Within GGA-PBEsol, silicon dioxide (SiO2) (C222_1, No. 20) is found to have a softest optical mode frequency at q = 0 (negative if unstable) of 45.07 cm^-1, a mean linear expansion coefficient α at 300 K of 22.51 ×10⁻⁶ K⁻¹, a Grüneisen parameter at 300 K of 0.682, a Cp at 300 K of 46.14 J/(mol K) and a standard entropy at 298.15 K of 49.62 J/(mol K). Measurements on SiO2 (amorphous) find a heat capacity of 44.4 J/(mol K). Measurements on SiO2 (amorphous, fused silica) find a linear thermal expansion coefficient of 0.55 10⁻⁶/K (mean). Measurements on SiO2 (phase not stated) find a standard entropy of 41.84 J/(mol K) (298 K). Measurements on SiO2 (α-quartz, P3121) find a Grüneisen parameter of 0.667 (293 K, from measured expansion, bulk modulus and heat capacity). PtLaSb (F-43m, No. 216) was studied in r²SCAN, where its softest optical mode frequency at q = 0 (negative if unstable) equals 79.25 cm^-1, its mean linear expansion coefficient α at 300 K equals 14.25 ×10⁻⁶ K⁻¹, its Grüneisen parameter at 300 K equals 2.591, its Cp at 300 K equals 75.60 J/(mol K) and its standard entropy at 298.15 K equals 138.60 J/(mol K). Ga4N3P (Cm, No. 8) was studied in GGA-PBEsol, where its softest optical mode frequency at q = 0 (negative if unstable) equals 90.46 cm^-1, its mean linear expansion coefficient α at 300 K equals 4.813 ×10⁻⁶ K⁻¹, its Grüneisen parameter at 300 K equals 0.845, its Cp at 300 K equals 155.92 J/(mol K) and its standard entropy at 298.15 K equals 159.60 J/(mol K). InAgMg2S4 (Cm, No. 8) was studied in GGA-PBEsol, where its softest optical mode frequency at q = 0 (negative if unstable) equals 29.95 cm^-1, its mean linear expansion coefficient α at 300 K equals 1.808 ×10⁻⁶ K⁻¹, its Grüneisen parameter at 300 K equals 0.184, its Cp at 300 K equals 180.56 J/(mol K) and its standard entropy at 298.15 K equals 260.32 J/(mol K). Within GGA-PBEsol, Pt3Rh (P4/mmm, No. 123) is found to have a softest optical mode frequency at q = 0 (negative if unstable) of 84.59 cm^-1, a mean linear expansion coefficient α at 300 K of 8.056 ×10⁻⁶ K⁻¹, a Grüneisen parameter at 300 K of 2.467, a Cp at 300 K of 102.48 J/(mol K) and a standard entropy at 298.15 K of 153.68 J/(mol K). CdHgSe2 (I-42d) was studied in r²SCAN, where its softest optical mode frequency at q = 0 (negative if unstable) equals 22.00 cm^-1, its Grüneisen parameter at 300 K equals 0.301, its Cp at 300 K equals 96.84 J/(mol K) and its standard entropy at 298.15 K equals 188.92 J/(mol K). Within r²SCAN, PtTa (P4/mmm, No. 123) is found to have a softest optical mode frequency at q = 0 (negative if unstable) of 116.0 cm^-1, a mean linear expansion coefficient α at 300 K of 7.336 ×10⁻⁶ K⁻¹, an in-plane (⊥ c) coefficient of linear thermal expansion at 300 K of 8.343 ×10⁻⁶ K⁻¹, a CTE ∥ c at 300 K of 5.322 ×10⁻⁶ K⁻¹, a Grüneisen parameter at 300 K of 2.345 and a Cp at 300 K of 49.64 J/(mol K). Within PET-OMAD-S (machine-learned potential), BaAs (P-6m2, No. 187) is found to have a softest optical mode frequency at q = 0 (negative if unstable) of 82.64 cm^-1, a mean linear expansion coefficient α at 300 K of 14.74 ×10⁻⁶ K⁻¹, an in-plane (⊥ c) coefficient of linear thermal expansion at 300 K of 13.61 ×10⁻⁶ K⁻¹, a CTE ∥ c at 300 K of 17.02 ×10⁻⁶ K⁻¹, a Grüneisen parameter at 300 K of 1.157 and a Cp at 300 K of 49.54 J/(mol K). Within r²SCAN, Ga3InP2As2 (P-4m2, No. 115) is found to have a softest optical mode frequency at q = 0 (negative if unstable) of 54.09 cm^-1, a mean linear expansion coefficient α at 300 K of 5.680 ×10⁻⁶ K⁻¹, a Grüneisen parameter at 300 K of 0.767, a Cp at 300 K of 182.24 J/(mol K) and a standard entropy at 298.15 K of 243.60 J/(mol K). Al2RhNb (P4/mmm, No. 123) was studied in r²SCAN, where its softest optical mode frequency at q = 0 (negative if unstable) equals 145.5 cm^-1, its mean linear expansion coefficient α at 300 K equals 7.830 ×10⁻⁶ K⁻¹, its Grüneisen parameter at 300 K equals 1.661, its Cp at 300 K equals 90.80 J/(mol K) and its standard entropy at 298.15 K equals 100.92 J/(mol K). CdAlPSe (R3m) was studied in PET-OMAD-S (machine-learned potential), where its softest optical mode frequency at q = 0 (negative if unstable) equals 61.53 cm^-1, its mean linear expansion coefficient α at 300 K equals 4.285 ×10⁻⁶ K⁻¹, its in-plane (⊥ c) coefficient of linear thermal expansion at 300 K equals 3.332 ×10⁻⁶ K⁻¹, its CTE ∥ c at 300 K equals 6.191 ×10⁻⁶ K⁻¹, its Grüneisen parameter at 300 K equals 0.536 and its Cp at 300 K equals 90.32 J/(mol K). AlMg3B8 (P6/mmm, No. 191) was studied in GGA-PBEsol, where its softest optical mode frequency at q = 0 (negative if unstable) equals 113.3 cm^-1, its mean linear expansion coefficient α at 300 K equals 8.742 ×10⁻⁶ K⁻¹, its Grüneisen parameter at 300 K equals 1.424, its Cp at 300 K equals 195.8 J/(mol K) and its standard entropy at 298.15 K equals 150.4 J/(mol K). tellurium (Te) (P3_121, No. 152) was studied in GGA-PBEsol, where its softest optical mode frequency at q = 0 (negative if unstable) equals 81.52 cm^-1, its mean linear expansion coefficient α at 300 K equals 14.04 ×10⁻⁶ K⁻¹, its in-plane (⊥ c) coefficient of linear thermal expansion at 300 K equals 19.10 ×10⁻⁶ K⁻¹, its Grüneisen parameter at 300 K equals 1.090, its Cp at 300 K equals 24.86 J/(mol K) and its standard entropy at 298.15 K equals 48.81 J/(mol K). Experiment gives Te (P3121) a linear thermal expansion coefficient of 16.75 10⁻⁶/K (313 K, cast), a linear thermal expansion coefficient of 27 10⁻⁶/K (in the basal plane, 293 to 333 K), a Grüneisen parameter of 1.28 (298 K), a heat capacity of 25.73 J/(mol K) (α, 298 K) and a standard entropy of 11.88 cal/(mol K) (hexagonal (trigonal symmetry), 298 K). Be5Hf (P6/mmm) was studied in r²SCAN, where its softest optical mode frequency at q = 0 (negative if unstable) equals 251.6 cm^-1, its mean linear expansion coefficient α at 300 K equals 8.250 ×10⁻⁶ K⁻¹, its Grüneisen parameter at 300 K equals 1.209, its Cp at 300 K equals 102.00 J/(mol K) and its standard entropy at 298.15 K equals 82.56 J/(mol K). Within r²SCAN, arsenopyrite (iron sulfarsenide) (FeAsS) (at p = 3 GPa) is found to have a softest optical mode frequency at q = 0 (negative if unstable) of 150.2 cm^-1, a mean linear expansion coefficient α at 300 K of 6.834 ×10⁻⁶ K⁻¹, a Grüneisen parameter at 300 K of 1.374, a Cp at 300 K of 63.48 J/(mol K) and a standard entropy at 298.15 K of 60.00 J/(mol K). When FeAsS (P21/c) at ambient pressure is measured, the linear thermal expansion coefficient is 10.3 10⁻⁶/K (300 to 673 K, in situ synchrotron X-ray diffraction) and the heat capacity is 68.43 J/(mol K) (298.15 K, calorimetry from 5 K to above 600 K). When FeAsS (arsenopyrite, P21/c) at ambient pressure is measured, the standard entropy is 68.5 J/(mol K) (298 K). Within r²SCAN, Ga2In2P3Sb (Cmm2, No. 35) is found to have a softest optical mode frequency at q = 0 (negative if unstable) of 62.31 cm^-1, a mean linear expansion coefficient α at 300 K of 5.275 ×10⁻⁶ K⁻¹, a Grüneisen parameter at 300 K of 0.701, a Cp at 300 K of 182.96 J/(mol K) and a standard entropy at 298.15 K of 257.36 J/(mol K). Within PET-OMAD-S (machine-learned potential), nickel diphosphide (NiP2) (P2_1/c, No. 14) is found to have a softest optical mode frequency at q = 0 (negative if unstable) of 153.9 cm^-1, a mean linear expansion coefficient α at 300 K of 9.187 ×10⁻⁶ K⁻¹, a Grüneisen parameter at 300 K of 1.347, a Cp at 300 K of 63.84 J/(mol K) and a standard entropy at 298.15 K of 65.79 J/(mol K). As measured, NiP2 (C2/c) has a standard entropy of 73.3 J/(mol K) (298 K). As measured, NiP2 (cubic pyrite type, Pa-3) has a heat capacity of 66.96 J/(mol K) (ceramic, 303.64 K, calorimetry with 4He cooling). WAlO4 (C2/m) was studied in r²SCAN, where its softest optical mode frequency at q = 0 (negative if unstable) equals 159.5 cm^-1, its mean linear expansion coefficient α at 300 K equals 3.591 ×10⁻⁶ K⁻¹, its Grüneisen parameter at 300 K equals 1.011, its Cp at 300 K equals 102.36 J/(mol K) and its standard entropy at 298.15 K equals 80.34 J/(mol K). AlIn2P2As (P-3m1, No. 164) was studied in GGA-PBEsol, where its softest optical mode frequency at q = 0 (negative if unstable) equals 83.09 cm^-1, its mean linear expansion coefficient α at 300 K equals 16.34 ×10⁻⁶ K⁻¹, its Grüneisen parameter at 300 K equals 2.077, its Cp at 300 K equals 148.20 J/(mol K) and its standard entropy at 298.15 K equals 217.68 J/(mol K). strontia (SrO) (P6_3/mmc, No. 194) (initialized in the wurtzite phase) was studied in PET-OMAD-S (machine-learned potential), where its softest optical mode frequency at q = 0 (negative if unstable) equals 121.5 cm^-1, its mean linear expansion coefficient α at 300 K equals 9.092 ×10⁻⁶ K⁻¹, its in-plane (⊥ c) coefficient of linear thermal expansion at 300 K equals 7.088 ×10⁻⁶ K⁻¹, its CTE ∥ c at 300 K equals 13.10 ×10⁻⁶ K⁻¹, its Grüneisen parameter at 300 K equals 1.081 and its Cp at 300 K equals 44.82 J/(mol K). Experiment gives SrO (Fm-3m) a Grüneisen parameter of 1.74 and a heat capacity of 45 J/(mol K) (298 K). Experiment gives SrO (NaCl type, Fm-3m) a linear thermal expansion coefficient of 13.7 10⁻⁶/K (mean coefficient on heating, labelled alpha-1000) and a linear thermal expansion coefficient of 13.5 10⁻⁶/K. Hf4CN3 (Pmmm, No. 47) was studied in r²SCAN, where its softest optical mode frequency at q = 0 (negative if unstable) equals 106.4 cm^-1, its mean linear expansion coefficient α at 300 K equals 6.011 ×10⁻⁶ K⁻¹, its Grüneisen parameter at 300 K equals 1.810, its Cp at 300 K equals 158.88 J/(mol K) and its standard entropy at 298.15 K equals 172.80 J/(mol K). anti-Ruddlesden-Popper Ca4P2O was studied in r²SCAN, where its softest optical mode frequency at q = 0 (negative if unstable) equals 105.1 cm^-1, its mean linear expansion coefficient α at 300 K equals 14.43 ×10⁻⁶ K⁻¹, its in-plane (⊥ c) coefficient of linear thermal expansion at 300 K equals 10.90 ×10⁻⁶ K⁻¹, its CTE ∥ c at 300 K equals 21.48 ×10⁻⁶ K⁻¹, its Grüneisen parameter at 300 K equals 1.683 and its Cp at 300 K equals 160.79 J/(mol K). Within PET-OMAD-S (machine-learned potential), Al2In3N5 (I-4m2, No. 119) is found to have a softest optical mode frequency at q = 0 (negative if unstable) of 81.69 cm^-1, a mean linear expansion coefficient α at 300 K of 2.709 ×10⁻⁶ K⁻¹, a Grüneisen parameter at 300 K of 0.560, a Cp at 300 K of 181.7 J/(mol K) and a standard entropy at 298.15 K of 188.9 J/(mol K). Within GGA-PBEsol, AlMo (P4/nmm, No. 129) is found to have a softest optical mode frequency at q = 0 (negative if unstable) of 202.9 cm^-1, a mean linear expansion coefficient α at 300 K of 7.599 ×10⁻⁶ K⁻¹, a Grüneisen parameter at 300 K of 1.618, a Cp at 300 K of 45.76 J/(mol K) and a standard entropy at 298.15 K of 49.84 J/(mol K).